First-principles data

Compound	Symmetry	Case	Method	Average volume per atom [Å^3/atom]	observed
Ba6Cu2Sn7	C2/m	-	r²SCAN	33.6	-
Ga5AlSb4As2	Cm	-	PET-OMat-S (machine-learned potential)	27.9	-
La3YIn4	P4/mmm	uniaxial strain ε = +4.5% along [100]	MACE-MPA-0 (machine-learned potential)	30.0	-
ScFeRhIr	F-43m	-	r²SCAN	15.0	-
BaAl4Se7	Pmn21	-	r2SCAN+rVV10	26.0	BaAl4Se7 (Pc): volume 25.32 Å³/atom (93 K, diffraction)
MgB2O4	P21/c	-	r²SCAN	7.9	-
Ni4AuAl3	P4/mmm	-	GGA-PBEsol	12.2	-
InGaBiAs	P-4m2	2/2 superlattice	PET-MAD-S 1.6 (machine-learned potential)	30.1	-
Sc6Rh2Sn	Immm	-	r²SCAN	21.3	-
Sc6Cu7Zn16	Fm-3m	-	r²SCAN	15.0	-
MnO	Cm	-	GGA-PBEsol	12.1	MnO (Fm-3m): volume 10.97 Å³/atom (diffraction)
Ca3Zn2P4	C2/m	-	r²SCAN	20.3	-